Simulation summary

CsNbPo3 in P63/mmc
functional: r2SCAN+rVV10, for the best-conducting or the mean polarisation
lowest plasmon energy for the electric field along the most conductive direction or averaged over directions: 11.88 eV

BAs in P-6m2
functional: r2SCAN+rVV10
electron effective mass m*: 0.35 m0

NbMoSiC in P-6m2
functional: DFT (PBEsol)
electrical resistivity at 300 K: 38.3 micro-ohm cm

ScCl3 in P63/mmc
functional: HSE06+D3
average volume per atom: 28.4 Å³ per atom
measured: ScCl3 (R-3): volume 26.11 Å³/atom (293 K, diffraction)

LuAc2AlO6 in Fm-3m
functional: hybrid DFT (HSE06)
calculated smallest valence-to-conduction band separation at the same k-point: 4.94 eV

YCoAl2 in Cmcm
functional: DFT (r2SCAN)
ρ: 4.75 g/cm³
decomposition energy ΔEd (compound minus competing phases): 15 meV atom⁻¹
E_coh per atom: 4.50 eV atom⁻¹
N(EF): 0.74 per eV per atom

Na4Bi2Te in I4/mmm
functional: optB86b-vdW
formation energy from the elements: -0.55 eV atom⁻¹

HgCd2Br6 in P-31m
functional: r2SCAN+rVV10
average volume per atom: 28.9 Å³ per atom

LaRuSb in P4/nmm
functional: DFT (r2SCAN)
net spin moment: 0.00 Bohr magnetons per atom

Rb2CoMnSe4 in C2
functional: DFT (r2SCAN)
formation energy from the elements: -0.92 eV atom⁻¹

ScRuSn in P-62m
functional: DFT (r2SCAN)
ρ: 7.90 g/cm³
decomposition energy ΔEd (compound minus competing phases): 13 meV atom⁻¹
E_coh per atom: 5.10 eV atom⁻¹
N(EF): 0.56 per eV per atom

GaB2P3O12 in I-4
functional: DFT (r2SCAN)
formation energy from the elements: -2.40 eV atom⁻¹

C15 YPt2
functional: WC
N(E) within ~0.2 eV of EF: 0.562 states/eV per atom

D022 NbGa3, under biaxial strain of +0.75% in the (001) plane
functional: DFT (PBEsol)
N(E) within ~0.2 eV of EF: 0.161 states/eV per atom
average vF: 3.425 10⁵ m/s
direction-averaged Drude plasma frequency: 2.308 eV
ωp (basal plane): 2.272 eV
c-axis Drude plasma frequency: 2.378 eV
mean ρ0 × λ over crystal directions: 44.98 10⁻¹⁶ Ω m²

VMoC in R3m
functional: DFT (PBEsol)
ρ: 7.649 g/cm³
average nearest-neighbor distance ⟨dNN⟩: 2.036 Å
lattice parameter a: 2.931 Å
lattice constant c: 13.91 Å
V-site bond length averaged over the 3 nearest neighbours: 2.007 Å

LiBC2O6 in C2
functional: PBE0
formation energy from the elements: -1.81 eV atom⁻¹

AlB2-type ScB2 in P6/mmm, at 10 GPa
functional: DFT (LDA)
average volume per atom: 9.2 Å³ per atom
measured: ScB2 (P6/mmm) at ambient pressure: volume 10.08 Å³/atom (diffraction)

cubic perovskite CsSnCl3
functional: DD-RSH-CAM with spin-orbit coupling
calculated minimum direct energy gap less the fundamental gap with the dielectric-dependent range-separated hybrid DD-RSH-CAM: 0.00 eV

Sr3NBi in Pm-3m
functional: HSE06@PBE
calculated minimum direct energy gap: 1.118 eV
measured: optical gap 0.89 eV (at an unstated temperature, by diffuse reflectance, on a powder)

FeSbO4 in P21/c
functional: a test of r2SCAN+rVV10's magnetic order (no splitting calculated)
HSE06-calculated average altermagnetic (AM) splitting of opposite-spin bands: 0.000 eV

Cs3HgH4F in I4/mcm
functional: the Bethe-Salpeter equation (on r2SCAN's bands)
BSE binding energy of the lowest singlet exciton: 0.562 eV
energy of the first bright exciton relative to the lowest singlet exciton: 0.000 meV
total oscillator strength of the lowest bright exciton: 1.19 per nm³
lowest bright exciton oscillator strength for optimally polarised light: 3.6 per nm³
singlet–triplet energy gap ΔEST: 630.2 meV

BaSrRh4Ge4 in P4/mmm, no spin
functional: DFT (r2SCAN)
modulus of elasticity in shear: 50 GPa
modulus of elasticity: 123 GPa

zinc-blende CdTe, -1.5% (110) biaxial strain, out-of-plane dimension fixed
functional: r2SCAN+D4
electron effective mass m*: 0.10 m0
measured: unstrained CdTe (F-43m): electron mass 0.11 m_e (298 K)

TaNbSe2S4 in P21/m
functional: r2SCAN+rVV10
average volume per atom: 19.9 Å³ per atom

L12 Ag3Au in Pm-3m
functional: MACE-MPA-0 (machine-learned potential)
average volume per atom: 18.0 Å³ per atom

Ca2Rh in Fm-3m
functional: DFT (PBEsol)
λ⟨ω²⟩: 46 meV²
logarithmically averaged phonon energy ħω_log: 9.6 meV

TaCu2Ga in Fm-3m
functional: PET-OMAD-S (machine-learned potential)
lowest optical-branch frequency at the BZ center (negative for an imaginary mode): 149.5 cm⁻¹

tridymite-type AlPO4 in P63mc
functional: DFT (r2SCAN)
ρ: 1.93 g/cm³
decomposition energy ΔEd (compound minus competing phases): 24 meV atom⁻¹
E_coh per atom: 5.89 eV atom⁻¹
measured: AlPO4 (rhombohedral): density 2.56 g/cm³ (298 K)

BaXeF8 in I-4
functional: G0W0@r2SCAN (with r2SCAN's spin-orbit coupling added)
calculated Eg^dir (G0W0+SOC): 6.49 eV
calculated offset of the smallest direct gap above the band gap in G0W0 with SOC: 0.03 eV

NaInCl2 in R-3m
functional: r2SCAN+rVV10
ρ: 3.34 g/cm³
decomposition energy ΔEd (compound minus competing phases): 60 meV atom⁻¹
E_coh per atom: 3.12 eV atom⁻¹

CaNi4As2 in P42/mnm
functional: r2SCAN+rVV10
ρ: 7.31 g/cm³
E_coh per atom: 4.54 eV atom⁻¹
N(EF): 0.69 per eV per atom

BiCrO3 in C2
functional: r2SCAN+U
net spin moment: 0.50 Bohr magnetons per atom
measured: BiCrO3 (C2/c): saturation moment per atom 0.01 μB (in a saturating field, approximate weak net moment of antiferromagnet, below 120 K)